a learned potential, harmonic, on a structure that the potential relaxed and DFT didn't gives SrCaSi (Pnma) (element: Sr) a ratio of the lowest phonon gap's upper edge to its lower (1 if there is no gap) by a learned potential of 1, a zero-point energy by a learned potential of 28.6 meV per atom, a vibrational entropy at 298 K by a learned potential of 106.5 J/(mol K), a mean frequency of Sr's vibrations by a learned potential of 95 cm⁻¹ and a root-mean-square displacement of Sr along one axis at 298 K by a learned potential of 0.115 Å.

PET-OMAD-S (machine-learned potential) gives NaInO2 (R-3m) a lowest optical phonon at the zone centre (negative if imaginary) of 142.8 cm⁻¹, a mean linear thermal expansion coefficient at 300 K of 13.95 10⁻⁶/K, a thermal expansion coefficient across the c axis at 300 K of 14.79 10⁻⁶/K, a thermal expansion coefficient along the c axis at 300 K of 12.26 10⁻⁶/K, a mean Grüneisen parameter at 300 K of 1.335 and a heat capacity at constant pressure at 300 K of 85.72 J/(mol K).

PET-OMAD-S (machine-learned potential) predicts that rhombohedral PbCdSe2 (R-3m) has a lowest optical phonon at the zone centre (negative if imaginary) of 62.76 cm⁻¹, a mean linear thermal expansion coefficient at 300 K of 21.07 10⁻⁶/K, a mean Grüneisen parameter at 300 K of 2.262, a heat capacity at constant pressure at 300 K of 102.20 J/(mol K) and an entropy at 298.15 K of 192.44 J/(mol K).

PBEsol gives hexagonal calcium selenide (CaSe) (P63/mmc) an entropy at 298.15 K of 72.32 J/(mol K). Experimentally, CaSe (Fm-3m) has a standard entropy of 67 J/(mol K) (single crystal, 298 K).

PBEsol, harmonic, at constant volume gives tetragonal SrAu2Si2 (I4/mmm) (element: Au) a harmonic heat capacity at 298 K by PBEsol of 117.5 J/(mol K).

PET-OMAD-S (machine-learned potential) predicts that alpha′-Ag3In (Pm-3m) has a lowest optical phonon at the zone centre (negative if imaginary) of 89.87 cm⁻¹, a mean linear thermal expansion coefficient at 300 K of 15.85 10⁻⁶/K, a mean Grüneisen parameter at 300 K of 1.954, a heat capacity at constant pressure at 300 K of 100.48 J/(mol K) and an entropy at 298.15 K of 182.20 J/(mol K). In the lab, Ag3In (alloy, P63/mmc) shows a linear thermal expansion coefficient of 18.63 10⁻⁶/K (343 to 523 K, thermomechanical analysis).

PBEsol predicts that cubic barium chloride (BaCl2) has a lowest optical phonon at the zone centre (negative if imaginary) of 130.7 cm⁻¹, a mean linear thermal expansion coefficient at 300 K of 21.89 10⁻⁶/K, a mean Grüneisen parameter at 300 K of 1.749, a heat capacity at constant pressure at 300 K of 74.97 J/(mol K) and an entropy at 298.15 K of 122.40 J/(mol K). Experimentally, BaCl2 (Pnma) has a heat capacity of 75.1 J/(mol K) (298.15 K) and a standard entropy of 123.68 J/(mol K).

r2SCAN, harmonic gives BaAlGeH (P3m1) a ratio of the lowest phonon gap's upper edge to its lower (1 if there is no gap) by r2SCAN of 1.26, a top of the phonon spectrum by r2SCAN of 1389 cm⁻¹, a frequency of the lowest optical phonon at the zone's centre by r2SCAN (negative if imaginary) of 108 cm⁻¹, a harmonic heat capacity at 298 K by r2SCAN of 75.2 J/(mol K), a mean frequency of Ba's vibrations by r2SCAN of 90 cm⁻¹ and a root-mean-square displacement of Ba along one axis at 298 K by r2SCAN of 0.094 Å.